As measured, CaP2O6 (amorphous) has a refractive index of 1.5469 (at 546.06 nm, melt-quenched glass).
Task: estimate the r2SCAN shifted to the HSE06 gap result for monoclinic CaP$_{2}$O$_{6}$ (C2/c).
Answer: refractive index at long wavelengths 1.57, electronic permittivity 2.46, refractive index at 589 nm 1.58, birefringence at long wavelengths 0.039, birefringence at 589 nm 0.040 and Abbe number 81

Task: estimate the r2SCAN shifted to the HSE06 gap result for tetragonal ordered Mg$_{2}$Sn$_{0.5}$Si$_{0.5}$ (P4/mmm).
Answer: refractive index at long wavelengths 3.78, electronic permittivity 14.3, refractive index at 589 nm 5.19, birefringence at long wavelengths 0.065, birefringence at 589 nm 0.200 and onset of direct absorption at 1 per μm 1.87 eV

Task: estimate the r2SCAN+rVV10 shifted to the HSE06 gap result for Ge3(BF4)F5 (P21/c).
Answer: refractive index at long wavelengths 1.63, electronic permittivity 2.66, refractive index at 589 nm 1.66, birefringence at long wavelengths 0.037, birefringence at 589 nm 0.041 and Abbe number 37

Task: estimate the r2SCAN+rVV10 shifted to the HSE06 gap result for triclinic C$_{2}$H$_{7}$O$_{8}$P$_{2}$Yb (P$\bar{1}$).
Answer: refractive index at long wavelengths 1.58, electronic permittivity 2.48, refractive index at 589 nm 1.59, birefringence at long wavelengths 0.042, birefringence at 589 nm 0.046 and Abbe number 62

In experiments on LaBO3 (Pnma), the refractive index is 1.8 (powder, at 589 nm, least principal value, grain immersion in white light).
Q: What does r2SCAN shifted to the HSE06 gap give for monoclinic LaBO$_{3}$?
A: The refractive index at long wavelengths is 1.80, the electronic permittivity is 3.23, the refractive index at 589 nm is 1.82, the birefringence at long wavelengths is 0.111, the birefringence at 589 nm is 0.116 and the Abbe number is 59.

Q: What does r2SCAN shifted to the HSE06 gap give for orthorhombic CuGaSeS (I2$_{1}$2$_{1}$2$_{1}$)?
A: The refractive index at long wavelengths is 2.71, the electronic permittivity is 7.33, the refractive index at 589 nm is 3.03, the birefringence at long wavelengths is 0.015, the birefringence at 589 nm is 0.056 and the onset of direct absorption at 1 per μm is 1.83 eV.

Task: estimate the r2SCAN shifted to the HSE06 gap result for Rb4Mg3H10 (Cmce).
Answer: refractive index at long wavelengths 1.70, electronic permittivity 2.89, refractive index at 589 nm 1.74, birefringence at long wavelengths 0.006, birefringence at 589 nm 0.007 and Abbe number 25

Q: What does r2SCAN+rVV10 shifted to the HSE06 gap give for C4H12CuN2O6 (C2/c)?
A: The refractive index at long wavelengths is 1.60, the electronic permittivity is 2.56, the refractive index at 589 nm is 1.62, the birefringence at long wavelengths is 0.112, the birefringence at 589 nm is 0.117 and the Abbe number is 55.

Q: What does r2SCAN+rVV10 shifted to the HSE06 gap give for monoclinic C$_{10}$H$_{8}$CoN$_{2}$S$_{2}$ (C2/c)?
A: The refractive index at long wavelengths is 1.89, the electronic permittivity is 3.58, the refractive index at 589 nm is 1.97, the birefringence at long wavelengths is 0.264, the birefringence at 589 nm is 0.312 and the Abbe number is 13.

Task: estimate the r2SCAN shifted to the HSE06 gap result for rhombohedral sodium silver cadmium chloride (Na$_{3}$Ag$_{3}$CdCl$_{8}$) (R$\bar{3}$m).
Answer: refractive index at long wavelengths 1.77, electronic permittivity 3.14, refractive index at 589 nm 1.80, birefringence at long wavelengths 0.007, birefringence at 589 nm 0.007 and Abbe number 39

Task: estimate the r2SCAN+rVV10 shifted to the HSE06 gap result for orthorhombic SrCa$_{2}$Po$_{3}$ (Immm).
Answer: refractive index at long wavelengths 2.63, electronic permittivity 6.89, refractive index at 589 nm 2.96, birefringence at long wavelengths 0.001, birefringence at 589 nm 0.003 and onset of direct absorption at 1 per μm 2.46 eV

Q: What does r2SCAN shifted to the HSE06 gap give for SrCaAl4O8 (Imm2)?
A: The refractive index at long wavelengths is 1.65, the electronic permittivity is 2.73, the refractive index at 589 nm is 1.67, the birefringence at long wavelengths is 0.013, the birefringence at 589 nm is 0.013 and the Abbe number is 60.

Task: estimate the r2SCAN shifted to the HSE06 gap result for Ti2Rh2BiSb (Pm).
Answer: refractive index at long wavelengths 4.11, electronic permittivity 16.9, refractive index at 589 nm 5.82, birefringence at long wavelengths 0.008, birefringence at 589 nm 0.046 and onset of direct absorption at 1 per μm 1.97 eV

Q: What does r2SCAN shifted to the HSE06 gap give for YRuH5 (Immm)?
A: The refractive index at long wavelengths is 2.62, the electronic permittivity is 6.85, the refractive index at 589 nm is 2.79, the birefringence at long wavelengths is 0.236, the birefringence at 589 nm is 0.268 and the onset of direct absorption at 1 per μm is 2.49 eV.

Task: estimate the r2SCAN+rVV10 shifted to the HSE06 gap result for monoclinic CuSeO$_{3}$ (C2/m).
Answer: refractive index at long wavelengths 2.02, electronic permittivity 4.10, refractive index at 589 nm 2.11, birefringence at long wavelengths 0.332, birefringence at 589 nm 0.396 and Abbe number 13

Q: What does r2SCAN+rVV10 shifted to the HSE06 gap give for monoclinic Li$_{3}$PaBr$_{2}$Cl$_{6}$ (C2/m)?
A: The refractive index at long wavelengths is 1.86, the electronic permittivity is 3.46, the refractive index at 589 nm is 1.94, the birefringence at long wavelengths is 0.043, the birefringence at 589 nm is 0.051 and the onset of direct absorption at 1 per μm is 2.66 eV.